formula	unit cell volume (experimental) [Å³]
Co5Ge7 (Co5Ge7 type (tI24), I4mm, 24 atoms per cell, X-ray powder diffraction)	339.1
LuInAu (Fe2P type, P-62m, Z = 3, X-ray powder diffraction)	192.8
K3FeSe3 (P21/c, 28 atoms per cell, diffraction)	852.8
SmRh3B2 (hexagonal CeCo3B2-type, P6/mmm, 6 atoms per cell, single crystal, 293 K, single-crystal XRD)	80.05